First-principles data

We ran DFT (r2SCAN) on Ti2RuZn in P4/mmm and found that its energy above hull is 71 meV/atom, its cohesive energy is 4.76 eV/atom, its states at Fermi level is 0.34 per eV per atom, its unenhanced Sommerfeld coefficient is 3.24 mJ/(mol K²) and its density is 7.35 g/cm³.
We ran DFT (r2SCAN) on Hf4SnAsN2 in P-6m2 and found that its energy above hull is 118 meV/atom, its cohesive energy is 6.38 eV/atom, its states at Fermi level is 0.27 per eV per atom, its unenhanced Sommerfeld coefficient is 5.04 mJ/(mol K²), its density is 12.15 g/cm³ and its formation energy with spin-orbit coupling is -1.239 eV/atom.
When Y3Fe4Si4 in I-43m is calculated with DFT (r2SCAN), the energy above hull is 118 meV/atom, the cohesive energy is 4.99 eV/atom, the states at Fermi level is 0.70 per eV per atom, the unenhanced Sommerfeld coefficient is 18.0 mJ/(mol K²) and the density is 5.33 g/cm³.
When Sc5Al in Cmmm is calculated with DFT (r2SCAN), the energy above hull is 56 meV/atom, the cohesive energy is 4.10 eV/atom, the states at Fermi level is 0.54 per eV per atom, the unenhanced Sommerfeld coefficient is 7.68 mJ/(mol K²) and the density is 3.03 g/cm³.
When ScMgAuHg in F-43m is calculated with DFT (r2SCAN), the energy above hull is 5 meV/atom, the cohesive energy is 3.01 eV/atom, the states at Fermi level is 0.53 per eV per atom, the unenhanced Sommerfeld coefficient is 5.00 mJ/(mol K²), the density is 10.01 g/cm³ and the formation energy with spin-orbit coupling is -0.647 eV/atom.
We ran r2SCAN+rVV10 on ordered Ba0.5Sr0.5Sb in Cm and found that its energy above hull is 86 meV/atom, its cohesive energy is 3.56 eV/atom, its states at Fermi level is 0.12 per eV per atom, its unenhanced Sommerfeld coefficient is 0.58 mJ/(mol K²), its density is 5.23 g/cm³ and its formation energy with spin-orbit coupling is -1.120 eV/atom.
We ran DFT (r2SCAN) on YMn2C2 in Fddd and found that its energy above hull is 69 meV/atom, its cohesive energy is 5.39 eV/atom, its states at Fermi level is 0.40 per eV per atom, its unenhanced Sommerfeld coefficient is 4.75 mJ/(mol K²) and its density is 6.21 g/cm³.
We ran DFT (r2SCAN) on Mg3Zn4Al2 in C2/m and found that its energy above hull is 69 meV/atom, its cohesive energy is 2.07 eV/atom, its states at Fermi level is 0.33 per eV per atom, its unenhanced Sommerfeld coefficient is 6.93 mJ/(mol K²) and its density is 4.14 g/cm³.
When Y6As2P3Te in C2/m is calculated with DFT (r2SCAN), the energy above hull is 13 meV/atom, the cohesive energy is 5.41 eV/atom, the states at Fermi level is 0.17 per eV per atom, the unenhanced Sommerfeld coefficient is 4.8 mJ/(mol K²), the density is 5.11 g/cm³ and the formation energy with spin-orbit coupling is -1.832 eV/atom.
We ran DFT (r2SCAN) on Ca2RhPt3Si4 in P-4m2 and found that its energy above hull is 0.0 meV/atom, its cohesive energy is 5.57 eV/atom, its states at Fermi level is 0.31 per eV per atom, its unenhanced Sommerfeld coefficient is 7.3 mJ/(mol K²), its density is 8.58 g/cm³ and its formation energy with spin-orbit coupling is -1.029 eV/atom.
When Ca2GaSi3 in Fmmm is calculated with DFT (r2SCAN), the energy above hull is 48 meV/atom, the cohesive energy is 3.94 eV/atom, the states at Fermi level is 0.43 per eV per atom, the unenhanced Sommerfeld coefficient is 6.12 mJ/(mol K²) and the density is 3.12 g/cm³.
When Co5Al in P-62m is calculated with DFT (r2SCAN), the energy above hull is 104 meV/atom, the cohesive energy is 4.61 eV/atom, the states at Fermi level is 0.53 per eV per atom, the unenhanced Sommerfeld coefficient is 7.50 mJ/(mol K²) and the density is 8.03 g/cm³.
In the lab, LiFeAs (P4/nmm) shows a Sommerfeld coefficient of 9.99 mJ/(mol K²) (above the critical temperature, by relaxation calorimetry, on a single crystal). When lithium iron arsenide (LiFeAs) in P4/nmm is calculated with DFT (r2SCAN), the energy above hull is 0.0 meV/atom, the cohesive energy is 3.53 eV/atom, the states at Fermi level is 0.08 per eV per atom, the unenhanced Sommerfeld coefficient is 0.54 mJ/(mol K²) and the density is 4.84 g/cm³.
We ran DFT (r2SCAN) on Zn2InGa2 in I4/mmm and found that its energy above hull is 55 meV/atom, its cohesive energy is 2.15 eV/atom, its states at Fermi level is 0.28 per eV per atom, its unenhanced Sommerfeld coefficient is 3.30 mJ/(mol K²) and its density is 6.92 g/cm³.
When Ba3CuGa3 in C2/m is calculated with DFT (r2SCAN), the energy above hull is 88 meV/atom, the cohesive energy is 2.98 eV/atom, the states at Fermi level is 0.57 per eV per atom, the unenhanced Sommerfeld coefficient is 9.45 mJ/(mol K²) and the density is 5.23 g/cm³.
When Mo5Mn in Cmmm is calculated with DFT (r2SCAN), the energy above hull is 67 meV/atom, the cohesive energy is 5.16 eV/atom, the states at Fermi level is 0.60 per eV per atom, the unenhanced Sommerfeld coefficient is 8.52 mJ/(mol K²) and the density is 9.70 g/cm³.
We ran DFT (r2SCAN) on TaRhAu2 in Pmma and found that its energy above hull is 45 meV/atom, its cohesive energy is 5.31 eV/atom, its states at Fermi level is 0.29 per eV per atom, its unenhanced Sommerfeld coefficient is 2.72 mJ/(mol K²), its density is 16.78 g/cm³ and its formation energy with spin-orbit coupling is -0.262 eV/atom.
When TiCu9In2 in R-3m is calculated with DFT (r2SCAN), the energy above hull is 77 meV/atom, the cohesive energy is 3.70 eV/atom, the states at Fermi level is 0.45 per eV per atom, the unenhanced Sommerfeld coefficient is 12.6 mJ/(mol K²) and the density is 8.51 g/cm³.
When Ti2GaGe3 in Amm2 is calculated with DFT (r2SCAN), the energy above hull is 4 meV/atom, the cohesive energy is 4.43 eV/atom, the states at Fermi level is 0.31 per eV per atom, the unenhanced Sommerfeld coefficient is 4.32 mJ/(mol K²) and the density is 6.69 g/cm³.
We ran DFT (r2SCAN) on LiMg4PdAu2 in R-3m and found that its energy above hull is 0.0 meV/atom, its cohesive energy is 3.01 eV/atom, its states at Fermi level is 0.28 per eV per atom, its unenhanced Sommerfeld coefficient is 5.36 mJ/(mol K²), its density is 7.39 g/cm³ and its formation energy with spin-orbit coupling is -0.603 eV/atom.
When Ti2TaGe6 in C222 is calculated with DFT (r2SCAN), the energy above hull is 47 meV/atom, the cohesive energy is 4.85 eV/atom, the states at Fermi level is 0.31 per eV per atom, the unenhanced Sommerfeld coefficient is 6.57 mJ/(mol K²), the density is 8.31 g/cm³ and the formation energy with spin-orbit coupling is -0.336 eV/atom.
We ran r2SCAN+rVV10 on NbTe3 in Cmcm and found that its energy above hull is 17 meV/atom, its cohesive energy is 4.00 eV/atom, its states at Fermi level is 0.41 per eV per atom, its unenhanced Sommerfeld coefficient is 3.88 mJ/(mol K²), its density is 7.37 g/cm³ and its formation energy with spin-orbit coupling is -0.428 eV/atom.
When AgTi2Te4 in P2/m is calculated with r2SCAN+rVV10, the energy above hull is 63 meV/atom, the cohesive energy is 3.94 eV/atom, the states at Fermi level is 0.51 per eV per atom, the unenhanced Sommerfeld coefficient is 8.33 mJ/(mol K²), the density is 6.46 g/cm³ and the formation energy with spin-orbit coupling is -0.643 eV/atom.
When Bi12ZnO20 in I23 is calculated with DFT (r2SCAN), the energy above hull is 58 meV/atom, the cohesive energy is 3.81 eV/atom, the states at Fermi level is 0.52 per eV per atom, the unenhanced Sommerfeld coefficient is 40.6 mJ/(mol K²), the density is 9.35 g/cm³ and the formation energy with spin-orbit coupling is -1.061 eV/atom.
We ran DFT (r2SCAN) on Tl2AlCr2Se6 in C2/m and found that its energy above hull is 44 meV/atom, its cohesive energy is 3.46 eV/atom, its states at Fermi level is 0.28 per eV per atom, its unenhanced Sommerfeld coefficient is 7.3 mJ/(mol K²), its density is 6.24 g/cm³ and its formation energy with spin-orbit coupling is -0.723 eV/atom.
We ran DFT (r2SCAN) on Ta3Se4 in C2/m and found that its energy above hull is 75 meV/atom, its cohesive energy is 5.62 eV/atom, its states at Fermi level is 0.42 per eV per atom, its unenhanced Sommerfeld coefficient is 7.00 mJ/(mol K²), its density is 10.25 g/cm³ and its formation energy with spin-orbit coupling is -0.760 eV/atom.
When SrScPt2Al in I-4m2 is calculated with DFT (r2SCAN), the energy above hull is 33 meV/atom, the cohesive energy is 5.24 eV/atom, the states at Fermi level is 0.58 per eV per atom, the unenhanced Sommerfeld coefficient is 6.80 mJ/(mol K²), the density is 8.54 g/cm³ and the formation energy with spin-orbit coupling is -1.072 eV/atom.
We ran DFT (r2SCAN) on Li2HfPd2 in I4/mmm and found that its energy above hull is 0.0 meV/atom, its cohesive energy is 4.08 eV/atom, its states at Fermi level is 0.44 per eV per atom, its unenhanced Sommerfeld coefficient is 5.20 mJ/(mol K²), its density is 8.31 g/cm³ and its formation energy with spin-orbit coupling is -0.535 eV/atom.
We ran r2SCAN+rVV10 on Ca3Rh2Bi4 in C2/m and found that its energy above hull is 72 meV/atom, its cohesive energy is 3.80 eV/atom, its states at Fermi level is 0.43 per eV per atom, its unenhanced Sommerfeld coefficient is 9.18 mJ/(mol K²), its density is 8.13 g/cm³ and its formation energy with spin-orbit coupling is -0.603 eV/atom.
We ran DFT (r2SCAN) on Sc2Sn3Bi in I41/amd and found that its energy above hull is 82 meV/atom, its cohesive energy is 3.79 eV/atom, its states at Fermi level is 0.40 per eV per atom, its unenhanced Sommerfeld coefficient is 5.64 mJ/(mol K²), its density is 7.34 g/cm³ and its formation energy with spin-orbit coupling is -0.428 eV/atom.
We ran DFT (r2SCAN) on Au6ZnSn2 in Cmmm and found that its energy above hull is 97 meV/atom, its cohesive energy is 3.20 eV/atom, its states at Fermi level is 0.36 per eV per atom, its unenhanced Sommerfeld coefficient is 7.74 mJ/(mol K²), its density is 13.68 g/cm³ and its formation energy with spin-orbit coupling is -0.022 eV/atom.
We ran DFT (r2SCAN) on CaFeBN in P4/nmm and found that its energy above hull is 95 meV/atom, its cohesive energy is 5.19 eV/atom, its states at Fermi level is 0.29 per eV per atom, its unenhanced Sommerfeld coefficient is 2.72 mJ/(mol K²) and its density is 4.14 g/cm³.